According to GGA-PBEsol, orthorhombic V₆IrRh₃ (space group No. 38) has an average volume per atom of 13.2 A^3/atom.
According to SCAN, hexagonal Bi₂Ge₃O₉ (space group No. 176) has an average volume per atom of 14.9 A^3/atom. In the lab, Bi2Ge3O9 (P63/m) shows a volume of 14.86 Å³/atom (diffraction).